Calculated properties

- CuNaH2Te2 [Pccm]: WC lowest zone-center optical phonon frequency (negative if imaginary) -25.97 cm⁻¹
- CuZr2 [I4/mmm]: PBEsol unit cell dimension a 3.185 Å, lattice constant c 11.04 Å, mass density 7.292 g/cm³, ⟨dNN⟩ 2.820 Å, shortest interatomic distance 2.820 Å [observed: a = 3.22, c = 11.183 Å (diffraction)]
- Nb2CSn MAX phase: PBEsol room-temperature resistivity 14.8 micro-ohm cm [observed: resistivity 58 μΩ cm (300 K)]
- BiTlCs2F6 [Fm-3m]: r²SCAN mass density 5.62 g/cm³, cohesive energy 3.70 eV per atom
- Cd3HgS4 [P-43m]: HSE06 computed energy band gap 1.73 eV
- AlB2-type tantalum diboride: r²SCAN 300 K lattice-scattering resistivity in the basal plane 11.68 micro-ohm cm, c-axis resistivity due to electron-phonon scattering at 300 K 11.70 micro-ohm cm, electron-phonon mass enhancement parameter λ 1.114, electron mean free path λ (300 K) 5.585 nm [observed: resistivity 33 μΩ cm (AlB2 type), resistivity 14 μΩ cm (298 K, probably sintered sample)]
- B2NP [Cm], +1.5% [010] uniaxial strain: PBE+D3 total energy per atom referenced to zero strain 3.484 meV atom⁻¹, uniaxial normal stress (compression negative) 7.851 GPa
- CsCl-type MgY: r²SCAN Drude plasma frequency calculated with r2SCAN 4.18 eV, ρ(300 K) for 8 nm × 8 nm wire from r2SCAN 46.1 micro-ohm cm, phonon contribution to the resistivity at 77 K (Ziman formula, r2SCAN meta-GGA) 5.27 micro-ohm cm, r2SCAN phonon-limited TCR at 300 K 0.358 % per K, Drude relaxation time at 300 K (r2SCAN) 9.1 fs, resistivity anisotropy ρ_max/ρ_min (r2SCAN) 1
- VNF [P42/m]: PBE average volume per atom 11.0 Å^3/atom
- beta-H2CdO2, free-standing 2D crystal, 1-layer-thick film: PBEsol+D3(BJ) cleaving energy 0.97 J m-2
- Sn4AgCs3 [Pmmn]: HSE06 computed energy band gap 1.09 eV
- wurtzite aluminum nitride, +1.5% [11-20] uniaxial strain: GW (G0W0 from PBE) computed energy band gap 5.65 eV [observed: unstrained AlN (2H, P63mc): band gap 6.2 eV (direct)]
- Mo4O11Br2 [C2]: r²SCAN, of the electrons alone, at long wavelengths optical birefringence 0.415, RI 2.305
- K2PdC2 [P-3m1]: r²SCAN formation energy per atom -0.06 eV per atom
- Zr3Ni2PtGa3 [P-62m]: r²SCAN mass density 9.00 g/cm³, signed distance to the hull of all other phases (positive above) 29 meV atom⁻¹, cohesive energy 5.30 eV per atom, Fermi-level density of states 0.30 per eV per atom
- Y2NiIr [Amm2]: r²SCAN average volume per atom 20.8 Å^3/atom